Simulation summary

r²SCAN+U gives MnPO₄F in P-1 a density ρ of 3.59 g/cc and a formation energy with respect to competing phases of 29 meV atom⁻¹. r²SCAN predicts that Cu₂Sr₂O₅ in Pbam (remark: only rough, in a semimetal) has a middle principal plasma frequency normalised by the highest of 0.51. PET-OMat-S (machine-learned potential) gives Al₃Co₃TaTi in P-4m2 (remark: without LO-TO splitting) a highest-frequency Γ mode without LO–TO splitting of 390 cm^-1. Experiment gives C (diamond, Fd-3m) a hole mass of 1.1 m_e (single crystal, effective mass from Hall data, natural p-type, Hall measurements). GGA-PBE gives cubic diamond (C) (+1.6% biaxial strain parallel to (001), zero out-of-plane strain) a directionally averaged hole effective mass (harmonic mean) of 0.338 m₀, a strain energy of 10.35 meV atom⁻¹ and a half-trace of the in-plane stress tensor (compression negative) of 17.59 GPa. RPBE gives θ-CuAl₂ in I4/mcm (at 3 GPa) a density of states within about 0.2 eV of the Fermi energy of 0.329 states/eV per atom. r²SCAN+D4 predicts that a two-dimensional crystal of gamma-GaSe (number of layers: 1) has an energy of cleavage of 0.23 J/m^2. As measured, Al2MgO4 (Fd-3m) at ambient pressure has a volume of 9.87 Å³/atom (diffraction). PET-OMAD-S (machine-learned potential) predicts that Al₂MgO₄ spinel in Fd-3m (at 4.5 GPa) has a volume of 9.3 Å³/atom. GGA-PBEsol gives OsRu₂Ti₃ in P-3m1 a longitudinal sound speed in the polycrystalline material of 6.269 km/s, an aggregate shear-wave velocity VS of 3.434 km/s and a Debye temperature from elastic constants of 470.9 K. r²SCAN predicts that Ga₃Mg in I4/mmm has a volume of 17.9 Å³/atom. GGA-PBE predicts that AlCdLa in Imma has a density ρ of 6.31 g/cc, a formation energy with respect to competing phases of 46 meV atom⁻¹, an atomization energy per atom of 3.20 eV atom⁻¹ and a DOS at EF of 0.60 per eV per atom. Boltzmann equation in PET-MAD, on a structure that the potential relaxed and DFT didn't gives HfHgO₃ in R-3c (temperature: 300) an off-diagonal share of the lattice thermal conductivity at 300 K in an MLIP-based BTE calculation of 6 %, a fractional four-phonon scattering rate Γ4/Γ_tot of heat-carrying phonons at 300 K from the Boltzmann transport equation (BTE) using an ML interatomic potential of 10 % and a phonon mean-free-path at a normalised accumulated thermal conductivity of 0.5 at 300 K (Peierls–Boltzmann equation, ML interatomic potential) of 8.7 nm. r²SCAN gives KSn2IrS6 in C2/m a density ρ of 4.07 g/cc and an atomization energy per atom of 4.01 eV atom⁻¹. r²SCAN predicts that CrK₂H₂O in Immm has a formation enthalpy of -0.78 eV atom⁻¹. r²SCAN+rVV10 predicts that KLi2Be3P3 in P-31m has a formation enthalpy of -0.59 eV atom⁻¹. r²SCAN predicts that GaAuHf in P-6m2 has a formation enthalpy of -0.57 eV atom⁻¹. PW91 predicts that rock salt SrS in Fm-3m (+1.2% (001) biaxial strain) (remark: doubtful) has an average electron effective mass of 0.41 m₀. r²SCAN gives gamma′-Fe₄C in Pm-3m (species: O2) an energy release (−ΔE) on reactive uptake of O₂ of 5.74 eV per molecule and a relative mass taken up as O₂ in the first step of 36.2 %. r²SCAN+U+rVV10 gives CoCsO₂ in C2/c a total magnetic moment per atom of 0.00 μ_B/atom. DFT-LDA gives Al₂Ru₄NbTi in R-3m (remark: doubtful) a density of states within about 0.4 eV of the Fermi energy of 0.447 states/eV per atom. HSE06+D3 predicts that NaLaI4 in P2/m has a calculated Eg^dir of 3.17 eV, a calculated Eg (with SOC) of 2.89 eV, a density ρ of 4.70 g/cc and a formation energy with respect to competing phases of 83 meV atom⁻¹. In experiments on SnCaO3 (Pnma), the thermal conductivity is 0.03 W/(cm K) (337.4 K, specimen density 5.08 g/cm3, 0.57% water absorption, second run). Boltzmann equation in PET-MAD (on a structure that the potential relaxed and DFT didn't) gives SnCaO₃ in Cmcm (temperature: 300) an average lattice thermal conductivity at 300 K from the Boltzmann transport equation with a machine-learned potential of 12.90 W/m-K, a largest principal value of the lattice thermal conductivity tensor at 300 K (machine learning interatomic potential, phonon BTE) of 18.00 W/m-K, a Boltzmann-transport lattice thermal conductivity κl along the poorest-conducting direction at 300 K from a machine-learned force field of 7.80 W/m-K, a ratio of maximum to minimum directional lattice thermal conductivity at 300 K from the Boltzmann transport equation with a machine learning interatomic potential of 2.30, an isotopically pure mean κL at 300 K (MLIP, BTE) of 13.20 W/m-K and an average fractional linewidth Γ/ω at T = 300 K from the phonon BTE with an ML potential of 1.5 %. GGA-PBE gives MoP₂ in C2/m a volume of 14.7 Å³/atom. Boltzmann equation in r²SCAN gives MgNa₂Si₅O₁₂ clinopyroxene an off-diagonal share of the lattice thermal conductivity at 300 K from r2SCAN Boltzmann transport of 13 %, an avg. lattice thermal conductivity (LTC) at 300 K with the r2SCAN meta-GGA of 5.62 W/m-K, a max/min LTC anisotropy at 300 K (DFT-r2SCAN + BTE) of 1.71, a lattice thermal conductivity along the least conductive direction at 300 K (BTE, r2SCAN) of 4.41 W/m-K and a mean ratio of phonon line width to phonon frequency at 300 K (DFT-BTE, r2SCAN) of 1.4 %. As measured, KN3 (I4/mcm) has a density of 2.04 g/cm³ (body-centred tetragonal). r²SCAN predicts that tetragonal KN₃ has a density ρ of 2.06 g/cc and an atomization energy per atom of 4.00 eV atom⁻¹. GGA-PBEsol predicts that CeNiPb in F-43m has a volume of 22.5 Å³/atom. In the lab, PbSbO2Br (alloy, I4/mmm) shows a band gap of 2.67 eV (UV/Vis diffuse reflectance). HSE predicts that PbSbO₂Br in Cmcm has a calculated Eg^dir of 2.78 eV. r²SCAN predicts that rock-salt LiCl in Fm-3m (+3% biaxial strain in the (110) plane, other dimensions held) has an average nearest-neighbor distance of 2.584 Å, a shortest Cl–X distance (X in the first shell) of 2.584 Å and a maximum first-shell bond length around chlorine of 2.622 Å. Measurements on HgY (Pm-3m) find a volume of 24.96 Å³/atom (diffraction). PET-OMAD-S (machine-learned potential) gives HgY in Pm-3m a volume of 24.6 Å³/atom. HSE gives Sr₂AsI in R-3m a calculated Eg^dir of 2.34 eV. r²SCAN, from the optical spectrum predicts that h-ZrRuP in P-62m has a plasma frequency of the Drude term of 2.91 eV. r²SCAN predicts that V4AuAlC2 in P-6m2 has a total magnetic moment per atom of 0.00 μ_B/atom. r²SCAN+rVV10 predicts that CsYCoSe3 in Cmcm has a total magnetic moment per atom of 0.00 μ_B/atom.